CaNiCN, (100) thin film, slab thickness of about 9 Å, indexed in the ordered cell, Ca atoms nearest the surface replaced with Sr by DFT-PBEsol -> work function 2.63 eV
LaMoPO (space group P4/nmm, tetragonal) by DFT (r2SCAN) -> quadrupole coupling size (O) 0.755 MHz, highest NQR line (O) 0.227 MHz
CsNa2Cu3As2 (space group R-3m, rhombohedral) by hybrid DFT (HSE06) -> calculated least direct gap 1.11 eV, calculated band gap with spin-orbit coupling 1.05 eV
CsPrCdSe3 (space group Cmcm) by DFT-PBEsol -> lattice constant a 4.336 Å, lattice constant b 15.77 Å, lattice constant c 11.21 Å, density 5.400 g/cm³, mean distance to the nearest neighbour 2.833 Å [experiment: a = 4.356, b = 15.747, c = 11.348 Å (153 K, diffraction, on the paper's own axes), density 5.318 g/cm³ (orthorhombic, 153 K, calculated from X-ray cell)]
orthorhombic HfSi2(001) on orthorhombic ScAlO3(001) by r2SCAN+rVV10 -> shortest distance across 1.75 Å, interface dipole 1.04 eV
Ca2Ni4GaAs3 (space group P-4m2, tetragonal) by DFT (r2SCAN) -> resistivity times mean free path along worst axis 14.8 ×10⁻¹⁶ Ω m²
valentinite (antimony trioxide), missing O atom (VO), 4c site (0.25, 0.25, 0.02) by r2SCAN with HSE06 band edges (remark: further charges may be stable) -> transition level above valence band (+2/0) 2.03 eV, transition level below conduction band (+2/0) 1.16 eV
ScBiSe3 (space group P21/m), (010) surface, 7.9 Å film by DFT-PBEsol -> surface energy 0.53 J/m²